DFT results

Q: What does rigid-ion Morse (force field) give for ordered Sn<sub>0.5</sub>Ge<sub>0.5</sub>O<sub>2</sub> (space group Pnc2)?
A: The volume is 10.6 Å³ per atom.

Task: estimate the r2SCAN result for LaCoSi (space group P2<sub>1</sub>/c).
Answer: volume 19.6 Å³ per atom

Task: estimate the r2SCAN result for Sc3TiSb4 (space group Cmmm).
Answer: volume 24.5 Å³ per atom

Q: What does MS-B86bl give for Pb<sub>3</sub>MgS<sub>4</sub> (space group P4/mmm)?
A: The volume is 25.2 Å³ per atom.

Q: What does HSEsol give for HgGa2O4 (space group Fd-3m)?
A: The volume is 11.4 Å³ per atom.

Q: What does r2SCAN give for a random alloy of Cu<sub>2</sub>V<sub>1.5</sub>As<sub>0.5</sub>O<sub>7</sub> (space group C2/c)?
A: The volume is 13.2 Å³ per atom.

Task: estimate the optB86b-vdW result for V7Cr (space group I4/mmm).
Answer: volume 12.9 Å³ per atom

Q: What does CHGNet 0.3.0 (machine-learned potential) give for NbVO<sub>5</sub> (space group P4/nmm)?
A: The volume is 14.2 Å³ per atom.

Task: estimate the PBEsol result for HfNbRh<sub>6</sub> (space group P4/mmm).
Answer: volume 14.5 Å³ per atom

Q: What does r2SCAN give for Cs<sub>4</sub>Tl<sub>2</sub>PbHg<sub>8</sub>CdS<sub>16</sub> (space group F222)?
A: The volume is 31.5 Å³ per atom.

Task: estimate the r2SCAN result for AlIrO<sub>4</sub> (space group I4<sub>1</sub>md).
Answer: volume 9.7 Å³ per atom

Task: estimate the r2SCAN result for YGaTiO<sub>5</sub> (space group Pbam).
Answer: volume 11.3 Å³ per atom

Task: estimate the PET-OMAD-S+D3(BJ) (machine-learned potential) result for Al<sub>2</sub>CO (space group R-3m) (P = 12 GPa).
Answer: volume 9.2 Å³ per atom

Task: estimate the PBEsol result for Ga4AlN2As3 (space group R3m) (+1% uniaxial strain along [1-100]).
Answer: volume 17.7 Å³ per atom

Task: estimate the PBEsol result for ordered Mg<sub>0.4</sub>Zn<sub>0.6</sub>S<sub>0.6</sub>Se<sub>0.4</sub> (space group R3m).
Answer: volume 21.8 Å³ per atom

Task: estimate the r2SCAN+rVV10+SOC result for CaTlInCl<sub>4</sub> (space group Cm).
Answer: volume 29.0 Å³ per atom

Task: estimate the r2SCAN result for Sc<sub>2</sub>TaC<sub>2</sub> (space group C2/c).
Answer: volume 14.6 Å³ per atom

Task: estimate the r2SCAN+U result for Ga<sub>2</sub>GeO<sub>5</sub> (space group Pnnm).
Answer: volume 12.2 Å³ per atom

Task: estimate the r2SCAN+rVV10 result for MgZn<sub>2</sub>Cl<sub>6</sub> (space group C2/m).
Answer: volume 21.3 Å³ per atom

Q: What does r2SCAN+rVV10 give for ZrTa<sub>3</sub>Si<sub>4</sub>Te<sub>4</sub> (space group I4mm)?
A: The volume is 21.4 Å³ per atom.

Task: estimate the r2SCAN result for Er<sub>5</sub>Ru<sub>19</sub>P<sub>12</sub> (space group P-62m).
Answer: volume 14.6 Å³ per atom

Q: What does revPBE+D3 give for K<sub>3</sub>B<sub>6</sub>O<sub>10</sub>Br (space group R3m)?
A: The volume is 13.3 Å³ per atom.
In the lab, it shows a volume of 13.08 Å³/atom (293 K, diffraction).

Q: What does r2SCAN give for Ti<sub>2</sub>NbRh<sub>5</sub> (space group Pbam)?
A: The volume is 14.8 Å³ per atom.

Q: What does r2SCAN give for K<sub>3</sub>Na<sub>9</sub>BiNb<sub>3</sub>O<sub>16</sub> (space group R3m)?
A: The volume is 13.9 Å³ per atom.

Task: estimate the r2SCAN result for Ba2 In4 Ni1 Rh1 (space group Amm2, orthorhombic).
Answer: volume 26.1 Å³ per atom

Q: What does PBEsol give for Co2Sn3 (space group P63/mmc)?
A: The volume is 18.0 Å³ per atom.

Q: What does r2SCAN give for CsCO<sub>3</sub> (space group R-3c)?
A: The volume is 23.7 Å³ per atom.

Task: estimate the r2SCAN+rVV10 result for Cs<sub>2</sub>LiAmAt<sub>6</sub> (space group Fm-3m).
Answer: volume 46.2 Å³ per atom

Q: What does PBE0 give for cubic CoO (space group Fm-3m)?
A: The volume is 9.6 Å³ per atom.
Experiment gives it a volume of 9.68 Å³/atom (diffraction).

Task: estimate the N12-SX result for ordered Rb<sub>1.5</sub>Na<sub>1.5</sub>As (space group R-3m).
Answer: volume 36.5 Å³ per atom

Q: What does TM give for ordered SrBr<sub>1.75</sub>Cl<sub>0.25</sub> (space group Pm)?
A: The volume is 33.6 Å³ per atom.

Q: What does r2SCAN give for KAcCl<sub>4</sub> (space group P4/mmm)?
A: The volume is 30.6 Å³ per atom.